formula  space group  system  method  remark  result  observed
amorphous SnZnWO<sub>x</sub> (Sn:Zn:W = 45:40:15)  -  -  r²SCAN+rVV10  a learned potential made the glass  Cahill-Pohl minimum thermal conductivity at 300 K 0.90 W/mK; Cahill-Pohl minimum thermal conductivity at high temperature 0.99 W/mK; longitudinal speed of sound 4.72 km/s; transverse speed of sound 2.45 km/s  -
rhombohedral MgNbO<sub>3</sub>  R-3  -  r2SCAN  -  bulk modulus K 176 GPa  -
tetragonal Cu<sub>3</sub>Pt<sub>4</sub>Sb  I4/mmm  -  r2SCAN  -  bulk modulus K 203 GPa  -
orthorhombic CrO<sub>7</sub>SbY<sub>2</sub>  Imma  absolute temperature 300 K  r²SCAN+U  -  median mean free path (MFP) of heat-conducting phonons 36 nm; median group velocity of heat-carrying phonons 3.9 km/s; median relaxation time of heat-carrying phonons 5.8 ps  -
trigonal EuO<sub>8</sub>Rb<sub>3</sub>V<sub>2</sub>  P-3m1  -  r2SCAN  -  first-neighbor distance r(V–O) 1.65 Å; first-neighbor distance r(Eu–O) 2.31 Å; first-neighbor distance r(Rb–O) 2.72 Å  -
monoclinic Ca<sub>2</sub>Ge<sub>2</sub>MgN<sub>6</sub>Na<sub>4</sub>  C2/m  -  r2SCAN  -  E<sub>form</sub> -0.52 eV/atom  -
tetragonal Mn<sub>2</sub>PdRh<sub>9</sub>  P4/mmm  -  r2SCAN  -  unscreened plasma frequency 4.34 eV; RMS Fermi velocity 2.90 ×10⁵ m/s; resistivity–mean free path product (ρλ) 8.38 ×10⁻¹⁶ Ω m²; ω<sub>p</sub>,min 3.07 eV; plasma frequency along the direction where it is highest 4.85 eV; product of resistivity and electron mean free path along the most favourable axis 6.86 ×10⁻¹⁶ Ω m²  -
rhombohedral Ac<sub>2</sub>NaS<sub>6</sub>Ta  R-3  -  HSE06  -  theoretical minimum direct energy gap 1.92 eV; theoretical fundamental gap including spin–orbit effects 1.86 eV; theoretical minimum vertical band gap in the presence of SOC 1.90 eV  -
IF7  Aea2  -  r²SCAN+rVV10  -  electric field gradient (EFG) V<sub>zz</sub> at iodine nuclei 5.42 ×10²¹ V/m²; EFG asymmetry parameter η at the I site 0.18; I NQCC (absolute value) 90.2 MHz; max. NQR freq. (I) 26.9 MHz  -
orthorhombic ClCs<sub>2</sub>ORb  Cmcm  -  r²SCAN+rVV10  -  electron density-of-states effective mass 0.43 mₑ; effective DOS N<sub>c</sub> (T = 300 K) 7.1e+18 per cm³; spacing of the two lowest CBs 0.91 eV; hole effective mass m<sub>h</sub>* 5.2 mₑ; hole density-of-states effective mass 8.1 mₑ; N<sub>v</sub> at 300 K 5.8e+20 per cm³  -
RbCuRuF6  C2/c  -  r²SCAN shifted to the HSE06 gap  -  n (λ = 589 nm, E nearly ⊥ ab) 1.74; index of refraction at 589 nm along a principal axis tilted 5° from a 2.20; b-axis refractive index at 589 nm 2.24  -
face-centered cubic Au  -  Nb<sub>Au</sub> defect, substitution level 1/27  HSE06  -  density of states within about 0.4 eV of the Fermi energy 0.378 states/eV per atom  -
monoclinic As<sub>3</sub>SbSn<sub>2</sub>Zn<sub>2</sub>  C2  -  r²SCAN+rVV10  -  effective mass m<sub>n</sub>* for electrons 21° away from the a axis 0.022 mₑ; electron mass parallel to the b-axis 0.029 mₑ; conduction-band effective mass at 21° from the normal to the (001) plane 0.035 mₑ  -
Cs2P3  Fmmm  -  r²SCAN+rVV10  -  volume per atom 35.0 Å3/atom  volume 35.29 Å³/atom (diffraction)
rhombohedral Al<sub>4</sub>As<sub>3</sub>Sb  R3m  lattice parameters set to Ga<sub>4</sub>As<sub>3</sub>Sb values  B3LYP  -  theoretical E<sub>g</sub> (direct) 1.978 eV  -
monoclinic H<sub>2</sub>O<sub>14</sub>PdS<sub>4</sub>  P2<sub>1</sub>/c  -  HSE06  -  electronic part of the relative permittivity (ε<sub>el</sub>) 2.64; refractive index n 1.63; birefringence Δn 0.035; optical reflectivity at photon energies below E<sub>g</sub> 0.057; electronic part of the polarisability (α<sub>el</sub>) 21.3 Å³ per formula unit  -